Calculated properties

With r2SCAN+rVV10, we obtain for CrSb3Se6S2 (C2/m) an average volume per atom of 25 A^3/atom.
Calculations on Cr$_{2}$ZrTi$_{2}$CP$_{4}$ (Imm2) with DFT (PBEsol) yield an average volume per atom of 14 A^3/atom.
With DFT (PBEsol), we obtain for Ti2Ru5Ir (Amm2) an average volume per atom of 14 A^3/atom.
Calculations on Na$_{2}$HgNiF$_{6}$ (P2$_{1}$/c) with r2SCAN+U yield an average volume per atom of 13 A^3/atom.
With HSE06 hybrid DFT, we obtain for η-Mn$_{3}$N$_{2}$ (-1.5% equibiaxial strain in (001)) an average volume per atom of 11 A^3/atom.
With r2SCAN+rVV10, we obtain for In2Ga2TeS5 (Cm) an average volume per atom of 24 A^3/atom.
Calculations on BaFeSb$_{2}$O$_{6}$ (R3) with r2SCAN meta-GGA yield an average volume per atom of 16 A^3/atom.
Calculations on ScCo$_{2}$ (Fd$\bar{3}$m) with r2SCAN meta-GGA yield an average volume per atom of 14 A^3/atom. In experiments on it, the volume is 13.63 Å³/atom (diffraction).